crystal & symmetry & case & functional & result & measured \\
\hline
rhombohedral KYSe₂ & R3̄m, rhombohedral & - & PET-OMAD-S (machine-learned potential) & S at 298.15 K 156.40 J/(mol K) & - \\
Tl2SrF4 & I4/mmm & - & a learned potential, harmonic, at constant volume, on a structure that the potential relaxed and DFT didn't & constant-volume heat capacity C_V at 298 K (MLIP, harmonic approximation) 163.1 J/(mol K) & - \\
hcp Hf & P63/mmc & - & PET-OMAD-S (machine-learned potential) & frequency of the lowest Γ-point optical mode (negative values denote imaginary frequencies) 76.24 cm⁻¹; average linear thermal expansion coefficient at 300 K 7.146 ×10⁻⁶ K⁻¹; thermodynamic Grüneisen parameter γ_th at 300 K 1.085; isobaric heat capacity at 300 K 24.66 J/(mol K); S at 298.15 K 45.91 J/(mol K) & linear thermal expansion coefficient 5.9 10⁻⁶/K (α (hcp), 273 to 873 K, isotropic average), Grüneisen parameter 1, heat capacity 26.2 J/(mol K) (273 to 373 K, mean over range), standard entropy 10.41 cal/(mol K) (hexagonal, 298 K) \\
wolframite-type ScTaO₄ & - & - & PET-OMAD-S (machine-learned potential) & average linear thermal expansion coefficient at 300 K 4.042 ×10⁻⁶ K⁻¹; thermodynamic Grüneisen parameter γ_th at 300 K 0.781; isobaric heat capacity at 300 K 113.58 J/(mol K); S at 298.15 K 108.72 J/(mol K) & - \\
tetragonal SrZnPF & P4/nmm, tetragonal & temperature: 300 & PET-MAD, anharmonic (SCPH), at 300 K, on a structure that the potential relaxed and DFT didn't & mean atomic volume at 300 K by SCPH with a machine-learned force field (MLFF) 18.39 Å³ per atom; vibrational entropy at 300 K by SCPH in a learned potential 122.0 J/(mol K) & volume 18.31 Å³/atom (diffraction) \\
antifluorite Mg₂Sn & Fm3̄m, cubic & under 1 GPa pressure & PET-OMAD-S (machine-learned potential) & frequency of the lowest Γ-point optical mode (negative values denote imaginary frequencies) 190.6 cm⁻¹; average linear thermal expansion coefficient at 300 K 16.57 ×10⁻⁶ K⁻¹; thermodynamic Grüneisen parameter γ_th at 300 K 1.467; isobaric heat capacity at 300 K 72.24 J/(mol K); S at 298.15 K 104.58 J/(mol K) & Mg2Sn (Fm-3m) at ambient pressure: linear thermal expansion coefficient 15 10⁻⁶/K (293 K), Grüneisen parameter 1.27 (high-temperature value, thermal expansion), heat capacity 72.5 J/(mol K) (300 K), standard entropy 101.5 J/(mol K) (298 K) \\
hexagonal HfZr₂S & P6̄m2, hexagonal & - & PBEsol, quasi-harmonic to first order, at constant pressure & isobaric heat capacity C_p at 300 K (PBEsol) 95.6 J/(mol K) & - \\
rhombohedral MgZnTe₂ & R3m, rhombohedral & - & PET-OMAD-S (machine-learned potential) & frequency of the lowest Γ-point optical mode (negative values denote imaginary frequencies) 38.39 cm⁻¹; average linear thermal expansion coefficient at 300 K 7.156 ×10⁻⁶ K⁻¹; thermodynamic Grüneisen parameter γ_th at 300 K 0.676; isobaric heat capacity at 300 K 95.40 J/(mol K); S at 298.15 K 159.80 J/(mol K) & - \\
tetragonal TaMo₂ & I4/mmm, tetragonal & - & PBEsol & S at 298.15 K 89.28 J/(mol K) & - \\
rhombohedral K₂Pb₂Se₃ & R3, rhombohedral & - & a learned potential, harmonic, at constant volume, on a structure that the potential relaxed and DFT didn't & constant-volume heat capacity C_V at 298 K (MLIP, harmonic approximation) 170.8 J/(mol K) & - \\
trigonal Ag₂H & P3̄m1, trigonal & - & PBEsol & frequency of the lowest Γ-point optical mode (negative values denote imaginary frequencies) 68.98 cm⁻¹; average linear thermal expansion coefficient at 300 K 27.66 ×10⁻⁶ K⁻¹; linear thermal expansivity normal to the c-axis at 300 K 23.58 ×10⁻⁶ K⁻¹; α_c at 300 K 35.81 ×10⁻⁶ K⁻¹; thermodynamic Grüneisen parameter γ_th at 300 K 3.394; isobaric heat capacity at 300 K 70.14 J/(mol K) & - \\
tetragonal BaTa₂O₆ & P4/mmm, tetragonal & - & PET-OMAD, quasi-harmonic to first order, at constant pressure (on a structure that the potential relaxed and DFT didn't) & MLIP-predicted specific heat at constant pressure at 300 K 181.8 J/(mol K) & - \\